| compound | symmetry | system | functional | remark | result | experimental value |
|---|---|---|---|---|---|---|
| tetragonal PtCrSnO6 | P4_2nm | temperature: 600 K | DFT (r2SCAN) | - | phononic part of the thermal conductivity 11 W/m·K; lattice thermal conductivity κ_pure of isotopically pure material 11 W/m·K; phonon thermal conductivity κ_ph in grains of size 100 nm 7.0 W/m·K; thermal diffusivity due to phonons 3.0 mm²/s; isochoric heat capacity Cv 3.49 MJ/(m³ K); anharmonic phonon linewidth as a percentage of phonon frequency (weighted by heat capacity) 1.8 | - |
| tetragonal La3Zn2Ga | P4/mmm | - | DFT (r2SCAN) | - | absolute value of eQV_zz/h at the gallium nucleus 15.7 MHz; highest zero-field quadrupole resonance frequency of the Ga nuclei 7.86 MHz | - |
| triclinic GdZn7TiV15O48 | P1 | - | DFT (r2SCAN) | - | density 4.52 g/cc; ΔE vs. competing phases 24 meV/atom; cohesive energy E_c 5.56 eV atom⁻¹ | - |
| CeCu2NpO2S2 | P4mm | - | r2SCAN shifted to the HSE06 gap | - | static refractive index n(0) 2.53; electronic part of the relative permittivity (ε_el) 6.43; index of refraction at 589 nm 2.72; long-wavelength birefringence 0.125; optical anisotropy Δn (589 nm) 0.194; direct absorption onset at α = 1 μm⁻¹ 2.24 eV | - |
| hexagonal Hf3Ti2Si3 | P6_3/mcm | - | DFT (r2SCAN) | - | V/N 16.9 Å³/atom | - |
| Ti | Ibam | - | DFT (r2SCAN) | - | Ti 3d orbital occupancy per atom 3.0; occupied Ti 3d band center relative to the Fermi level -1.30 eV | - |
| rhombohedral LaPd2In | R-3m | - | hybrid DFT (HSE06) | - | V/N 22.4 Å³/atom | LaPd2In (P63/mmc): volume 21.84 Å³/atom (293 K, diffraction) |
| monoclinic GaAl3N4 | Cm | N_Al, 2a site (0.5, 0, 0.5), most favorable growth conditions for the defect | r2SCAN with HSE06 band edges | further charges may be stable | formation energy for E_F in the middle of the band gap 9.13 eV | - |